First-principles data

formula; symmetry; case; theory; result; experiment
Sc₂AlN₃; No. 164; +2% isotropic strain within the (10-10) plane; GGA-PBEsol; "lowest optical phonon frequency at Γ (imaginary shown as negative) 165.2 1/cm; lattice thermal conductivity at 300 K, averaged over x, y and z 14.75 W m⁻¹ K⁻¹; κ_lat ⊥ c at 300 K 15.27 W m⁻¹ K⁻¹; c-axis lattice thermal conductivity at 300 K 13.70 W m⁻¹ K⁻¹; isotopically pure lattice thermal conductivity κ_pure at 300 K, averaged over x, y and z 14.75 W m⁻¹ K⁻¹"; -
LaIn₃; No. 221; -; r²SCAN; "lowest optical phonon frequency at Γ (imaginary shown as negative) 67.60 1/cm; electron-phonon coupling strength λ 0.594; electron mean free path (EMFP) at 300 K 7.622 nm"; electron–phonon coupling constant 0.44 (by McMillan's formula, from Tc and heat capacity)
γ-TiAl; P4/mmm; +3% biaxial strain in the (001) plane; r²SCAN; "lowest optical phonon frequency at Γ (imaginary shown as negative) 281.4 1/cm; phonon-limited in-plane resistivity ρab at 300 K 17.07 uOhm cm; c-axis electron-phonon resistivity at 300 K 27.70 uOhm cm; electron-phonon coupling strength λ 0.428; electron mean free path (EMFP) at 300 K 5.287 nm"; unstrained TiAl (phase not stated): resistivity 48.5 μΩ cm (fused sample)
cubic diamond (carbon); -; uniaxially strained by +1.6% along [001], zero transverse strain; GFN1-xTB (tight binding); lowest optical phonon frequency at Γ (imaginary shown as negative) 1296 1/cm; -
β-MgPd3; Pm-3m; -; DFT-LDA; lowest optical phonon frequency at Γ (imaginary shown as negative) 143.7 1/cm; -
K₂CdCl₄; No. 139; -; vdW-DF2; lowest optical phonon frequency at Γ (imaginary shown as negative) -35.83 1/cm; -
CsCl-type IrAl; -; -0.5% isotropic strain within the (001) plane; PET-OMat-S (machine-learned potential); lowest optical phonon frequency at Γ (imaginary shown as negative) 281.2 1/cm; -
wurtzite zinc(II) sulfide; No. 186; uniaxially strained by +1% along [0001]; AM05; lowest optical phonon frequency at Γ (imaginary shown as negative) 73.29 1/cm; -